Computed values

tetragonal Cl2SeTl4 in #122
functional: r²SCAN+rVV10
shear modulus of elasticity: 10 GPa
Young's modulus: 26 GPa

tetragonal BiCdHSr in #129
functional: r2SCAN meta-GGA
shear modulus of elasticity: 20.3 GPa
Young's modulus: 51.3 GPa
Poisson's ratio σ: 0.26
D_calc: 7.01 g cm⁻³
hydrostatic bulk modulus: 34.7 GPa
universal anisotropy index A^U: 0.72

Ba5O4 in I4/m
functional: r2SCAN meta-GGA
shear modulus of elasticity: 28 GPa
Young's modulus: 72 GPa

triclinic C26H46Si2 in #2
functional: r²SCAN+rVV10
shear modulus of elasticity: 5.9 GPa
Young's modulus: 15.0 GPa
Poisson's ratio σ: 0.27
D_calc: 1.11 g cm⁻³
hydrostatic bulk modulus: 10.2 GPa
universal anisotropy index A^U: 1.4

Y3PtZn3Ge2 in P-62m
functional: r2SCAN meta-GGA
shear modulus of elasticity: 50.4 GPa
Young's modulus: 128 GPa
Poisson's ratio σ: 0.27
D_calc: 7.55 g cm⁻³
hydrostatic bulk modulus: 90.0 GPa
universal anisotropy index A^U: 1.3

orthorhombic MgO3Pb2 in #62
functional: r2SCAN meta-GGA
shear modulus of elasticity: 19 GPa
Young's modulus: 47 GPa

orthorhombic GaLaOSe2 in #29
functional: r2SCAN meta-GGA
shear modulus of elasticity: 33.3 GPa
Young's modulus: 83.3 GPa
Poisson's ratio σ: 0.25
D_calc: 5.76 g cm⁻³
hydrostatic bulk modulus: 55.7 GPa
universal anisotropy index A^U: 0.28

monoclinic C10H15N5O4 in #4
functional: r²SCAN+rVV10
shear modulus of elasticity: 7.9 GPa
Young's modulus: 20.8 GPa
Poisson's ratio σ: 0.32
D_calc: 1.60 g cm⁻³
hydrostatic bulk modulus: 17.0 GPa
universal anisotropy index A^U: 4.4

monoclinic ordered GeTe0.8Se0.2 in #12
functional: r²SCAN+rVV10
shear modulus of elasticity: 47.5 GPa
Young's modulus: 112 GPa
Poisson's ratio σ: 0.17
D_calc: 6.27 g cm⁻³
hydrostatic bulk modulus: 57.0 GPa
universal anisotropy index A^U: 1.3
measured: GeTe0.8Se0.2 (alloy, R3m): bulk modulus = 45 GPa (synchrotron powder XRD in a diamond anvil cell)

orthorhombic CrGaMo2 in #40
functional: r2SCAN meta-GGA
shear modulus of elasticity: 115 GPa
Young's modulus: 287 GPa
Poisson's ratio σ: 0.25
D_calc: 9.09 g cm⁻³
hydrostatic bulk modulus: 189 GPa
universal anisotropy index A^U: 0.14

orthorhombic ordered Sr1.5Ca0.5Ge in #72
functional: r2SCAN meta-GGA
shear modulus of elasticity: 14.9 GPa
Young's modulus: 37.3 GPa
Poisson's ratio σ: 0.25
D_calc: 3.63 g cm⁻³
hydrostatic bulk modulus: 22.8 GPa
universal anisotropy index A^U: 1.4

rhombohedral Mn2NiO6Ti in #148
functional: r²SCAN+U
shear modulus of elasticity: 82 GPa
Young's modulus: 214 GPa